ordered Sn0.5Ge0.5Se [Pmc21], sheet, number of layers: 2 by DFT-LDA => energy of cleavage 0.5 J/m²
ordered W0.5Mo0.5Te2 [Pmma], sheet, number of layers: 3 by rVV10 => energy of cleavage 0.5 J/m²
Cs2TlBiBr6 [P-3m1] by r2SCAN+rVV10 => computed electronic band gap 3.1 eV
cubic BP, -2.4% uniaxial strain parallel to [111] by PBE0 => computed electronic band gap 2.6 eV; vs experiment: unstrained BP (F-43m): band gap = 2.0 eV (298 K)
Mg2RuGe [P63/mmc] by r²SCAN => magnetic moment per atom 0.0 μB/atom
ordered Zn0.5Cd0.5Te [P-4m2] by GGA-PBEsol => θD from the mean sound velocity 187.4 K
Al3Ag [P4/mmm] by GGA-PBEsol => DOS near EF (about ±0.2 eV) 0.344 states/eV per atom, Hill-averaged shear modulus GH 41.17 GPa, modulus of elasticity (Hill average) 107.6 GPa, stiffness matrix element C11 154.8 GPa, stiffness matrix element C12 66.90 GPa, stiffness matrix element C13 56.45 GPa
cation-first AlGa3As4 on −1% strained Ge by GGA-PBEsol => magnitude of the lattice strain in the barrier layer 0.803 %
BaAu2Se2 [I41/amd] by GGA-PBE => magnetic moment per atom 0.0 μB/atom
Ti2Hg4N [P-3m1], (0001) surface by r²SCAN => surface energy σ 0.3 J/m²
LiInS2 [Pmc21] by r²SCAN => V/N 23 Å³ per atom; vs experiment: LiInS2 (Pna21): volume = 22.43 Å³/atom (diffraction)
rock-salt ZnO by DFT-LDA => computed electronic band gap 1.1 eV; vs experiment: ZnO (P63mc): band gap = 3.35 eV (300 K)
Na2SnS3 [C2/m] by r2SCAN+rVV10 => V/N 21 Å³ per atom
LuBi2O4Cl [P4/mmm] by r2SCAN, with polar phonons by Feynman's polaron => large-polaron mass m_pol (electrons) 0.365 m₀
Nb2TaC3 [P-3m1] by optB86b-vdW => V/N 11 Å³ per atom
RbBa3Bi4O12 [R32] by r²SCAN => density ρ 7.80 g/cm^3, signed distance to the hull of all other phases (positive above) 2 meV per atom, atomisation energy per atom 4.33 eV per atom, Fermi-level density of states 0.10 per eV per atom
NaScS2 [R-3m] by GGA-PBEsol => stiffness matrix element C44 32.14 GPa, highest Γ-point phonon frequency of the simulation cell 340.2 cm^-1, isotropic Poisson ratio (VRH) 0.232, polycrystalline P-wave velocity 6.130 km s⁻¹, polycrystalline transverse sound velocity 3.620 km s⁻¹, θD from the mean sound velocity 442.4 K
RbBiOSe [P4/nmm] by an optimally tuned hybrid (PBE-based) => tuned SR EXX fraction 26.0 %, spread Ω of the Wannier function used in the optimal tuning 3.40 Å²
KNaTeS2 [Cmc21] by r²SCAN => magnetic moment per atom 0.0 μB/atom
ordered Sc0.5Al0.5N(11-20) surface [P3m1], 6.7 Å thick layer by GGA-PBE => surface energy σ 1.4 J/m²
BeWN2 [Pbca] by r2SCANh => computed electronic band gap 2.0 eV
AlB3O6 [C2/c] by r2SCAN+rVV10 => magnetic moment per atom 0.0 μB/atom
B2PSb [P-4m2] by DFT-LDA => directional harmonic mean hole mass ⟨1/mh*⟩⁻¹ 0.244 m₀
BP with 40% BAs, doped with 10^18.5 cm⁻³ Be, grown at 900 °C with anion share 0.4 and 10^−3 bar of hydrogen, annealed at 575 °C by VASP (PBEsol with hybrid band edges) => log₁₀ of the hole density in cm⁻³ 18.27, dopant supersaturation -0.129 eV